DFT results

AgPdTe2 in Pmma by HSE06 hybrid DFT -> computed band gap 0.0 eV
CaGeSr in No. 189 by r2SCAN meta-GGA -> bulk over shear modulus 1.38, longitudinal sound speed 4.44 km/s, transverse sound speed 2.70 km/s, mean sound speed 2.98 km/s, Debye temperature 283 K, minimum lattice thermal conductivity 0.56 W/(m K)
Cd$_2$O$_3$Zn in No. 44 by r2SCAN+SOC (remark: The undoped crystal's own electrons and holes change the coefficient by 10 μV/K or more up to 10¹⁸ per cm³ at 300 K, up to 10²⁰ at 600 K and up to 10²⁰ at 900 K, and the second set's often at heavier doping and lower temperature too. Those values, of which some even have their sign reversed, hang on the gap, and on giving electrons and holes the same relaxation time. r2SCAN usually makes a gap too narrow. HSE06 gives these bands a gap of 1.25 eV) -> undoped Seebeck coefficient (c, 300 K) -296 μV/K, undoped Seebeck coefficient (c, 600 K) -146 μV/K, undoped Seebeck coefficient (c, 900 K) -107 μV/K
Al$_4$Cu$_3$GaLa$_2$ in No. 115 by r2SCAN meta-GGA -> elastic constant (C11) 166 GPa, elastic constant (C12) 32.1 GPa, elastic constant (C13) 67.1 GPa, elastic constant (C33) 129 GPa, elastic constant (C44) 55.4 GPa, elastic constant (C66) 43.9 GPa
SrSiO$_3$(11-1) with a Pt$_3$Ge$_2$(100) overlayer by r2SCAN+rVV10 -> shortest distance across 1.90 Å, interface dipole 1.28 eV
InNi$_4$Tm in No. 216 by r2SCAN meta-GGA -> volume 14 Å³ per atom [measured: volume = 14.25 Å³/atom (diffraction)]
AgAlS2 in C2 by HSE06 hybrid DFT (remark: doubtful: it includes the strain energy of another functional's geometry) -> formation energy -0.8 eV per atom
AlGaSSe$_2$ in No. 9, (010)-oriented surface, 11.5 Å slab by DFT (PBEsol) -> surface ionization energy 5.9 eV